At the DFT-r2SCAN level, TcEu$_{3}$O$_{6}$ (space group R-3, No. 148) shows a saturation magnetisation μ_0M_s of 1.72 T and a Fermi-level spin polarization of 100 %.
According to DFT-r2SCAN, ZnIrTi$_{6}$ (space group Pm-3, No. 200) has a saturation magnetisation μ_0M_s of 0.34 T and a Fermi-level spin polarization of -5 %.
According to DFT-r2SCAN, Am$_{3}$Si$_{6}$N$_{11}$ (space group P4bm, No. 100) has a saturation magnetisation μ_0M_s of 0.86 T.
According to DFT-r2SCAN, CuNi$_{14}$Cr (space group P4/mmm, No. 123) has a saturation magnetisation μ_0M_s of 0.39 T and a Fermi-level spin polarization of -69 %.
At the DFT-r2SCAN level, YFe3 (space group P63/mmc) shows a saturation magnetisation μ_0M_s of 1.20 T and a Fermi-level spin polarization of -52 %. Experimentally, YFe3 (R-3m) has a net moment of 1.33 μB/atom (at 2 K, by SQUID magnetometry, on a polycrystal).
At the r2SCAN+rVV10 level, GaIrBa$_{2}$ (space group R3m, No. 160) shows a saturation magnetisation μ_0M_s of 0.033 T and a Fermi-level spin polarization of 8 %.
At the DFT-r2SCAN level, PdSr$_{4}$Ba (space group C2/m, No. 12) shows a saturation magnetisation μ_0M_s of 0.008 T and a Fermi-level spin polarization of -14 %.
According to DFT-r2SCAN, Zr$_{4}$CN (space group Imma, No. 74) has a saturation magnetisation μ_0M_s of 0.050 T and a Fermi-level spin polarization of 34 %.